| Formula | Symmetry | System | experimental value | Method | Result |
|---|---|---|---|---|---|
| cubic Ti₃Bi | #223 | - | - | r²SCAN | d(log moment)/d(log volume) 0.81; inverse volume compressibility 110 GPa |
| tetragonal Ag₆AuGa | #123 | - | - | r²SCAN | absorption cross section per particle volume (C_abs/V) for a small sphere immersed in water, 400 to 700 nm 30 μm²/μm³; absorption cross section per particle volume (C_abs/V) for a small sphere immersed in water, 700 to 1350 nm 1.6 μm²/μm³ |
| cubic TaNi₃ | #223 | - | - | r²SCAN | formation energy from the elements -0.25 eV per atom |
| orthorhombic Mg₂CoNiAs₂ | #72 | - | - | r²SCAN | Fermi-level density of states 0.47 per eV per atom |
| orthorhombic InTeS | #63 | at 4.5 GPa | - | HSE06 | minimum optical phonon frequency ω_min at the Γ point (imaginary modes negative) 24.88 cm⁻¹ |
| monoclinic potassium lutetium double phosphate | #11 | at 300 K | - | r²SCAN | frequency at which the normalised accumulated lattice thermal conductivity reaches 90% 233 cm⁻¹ |
| LiZnP (110) (F4̄3m)/WSe₂ (0001) (P6₃/mmc) junction | - | - | - | r2SCAN+rVV10 | separation work 0.323 J/m^2; minimum distance across the interface d_min 2.84 Å; interface dipole Δ -0.00635 eV |
| cubic boron monoarsenide | - | - | - | r²SCAN | formation energy from the elements -0.10 eV per atom |
| CaZn(SO4)2 | C2/m | - | - | r²SCAN | elastic modulus c46 0.0 GPa |
| orthorhombic niobium trisulphide | #63 | - | - | vdW-DF-C09 | density of states within about 0.2 eV of the Fermi energy 0.262 states/eV per atom |
| tetragonal Rh₅InGa₄ | #123 | - | - | r²SCAN | mean interband ε″ (800–2500 nm) 24 |
| orthorhombic Ca₅In₂Si₂ | #64 | - | - | r²SCAN | wavelength of the reflectance dip 550 nm; reflectivity at the dip wavelength 42 % |
| rhombohedral HgZn₄Te₅ | #160 | -1% uniaxial strain along [0001] | - | Stillinger-Weber (force field) | strain energy Es 0.509 meV per atom; axial stress under uniaxial loading (tensile positive) -0.555 GPa |
| monoclinic copper germanium sulphide | - | +1.5% biaxial strain in the (010) plane | - | r²SCAN | strain energy Es 3.861 meV per atom; direction-averaged in-plane stress σip (positive for tension) 2.220 GPa |
| tetragonal Ba₂ScZn₃Sn₄ | #115 | - | - | r²SCAN | colour parameter L* 77; CIELAB red-green coordinate a* 0.00; CIELAB b* (+ yellow, − blue) 2; CIELAB chroma C* 2 |
| Sr₄P₂O (001) (I4/mmm)/Si (111) (Fd3̄m) junction, fit 2 | - | - | - | r2SCAN+rVV10 | minimum distance across the interface d_min 2.35 Å |
| monoclinic Sr₂SnGeN | #11 | - | - | r2SCAN+rVV10 | plasma frequency 2.23 eV; RMS Fermi velocity 4.51 ×10⁵ m/s; ρ0λ product 46.9 ×10⁻¹⁶ Ω m²; smallest principal plasma frequency 0.63 eV; maximum plasma frequency 3.41 eV; product of bulk resistivity and mean free path (ρ0λ) along the optimal axis 20.2 ×10⁻¹⁶ Ω m² |
| La4RhPtBr2 | P2/m | - | - | r2SCAN+rVV10 | unscreened Drude plasma energy 2.45 eV; smallest principal value of unscreened ħω_p 1.01 eV; lowest plasmon frequency 10.47 eV; solar absorptivity of the opaque material 58 %; visible light transmittance of a 10 nm film 52 %; energy width ΔE of the hyperbolic window 0.00 eV |
| orthorhombic Ba₂PtO₄ | #65 | - | - | SG4 | minimum optical phonon frequency ω_min at the Γ point (imaginary modes negative) 63.26 cm⁻¹ |
| orthorhombic Mg₂GaSi | #38 | - | - | SevenNet-l3i5 (machine-learned potential) | polycrystalline shear modulus in the Voigt-Reuss-Hill approximation 17.75 GPa; Hill-averaged Young's modulus 48.28 GPa; Poisson's ratio from the Hill-averaged bulk and shear moduli 0.360; polycrystalline longitudinal sound velocity 5.118 km/s; vt (polycrystal) 2.393 km/s; elastic Debye temperature θD 297.4 K |
| tetragonal VFePd₄ | #123 | - | - | r²SCAN | magnetic moment per atom 0.00 μB/atom |
| Sn | C2/m | - | Sn (I41/amd): volume 27.06 Å³/atom (298 K, diffraction) | BEEF-vdW | cell volume per atom 40.6 A^3/atom |
| Dy2Ni2Al | Immm | (101) surface, ending in half a plane of Al over Dy | - | r²SCAN | work function 3.23 eV |
| ilmenite sodium metaantimonate | - | - | - | r²SCAN | shear modulus μ 41.9 GPa; modulus of elasticity in tension 108 GPa |